First-principles data

compound	space group	case	expt.	theory	result
RbZr3C2O2	R-3m	-	-	r2SCAN	theoretical Eg 0.00 eV
3R-MoSSe	R3m	sheet, 2 layers	-	PBE+D3(BJ)	cleaving energy 0.61 J m-2
Cr3Te4 (chromium telluride)	C2/m	-	-	PBE	density 6.39 g/cm3; energy above the lowest-energy combination of other phases 18 meV per atom; cohesive energy per atom 3.32 eV/atom; DOS at EF 0.35 per eV per atom
HgTe (mercury telluride)	F-43m	-	volume = 33.70 Å³/atom (diffraction)	PBE	atomic volume 37.0 Å³ per atom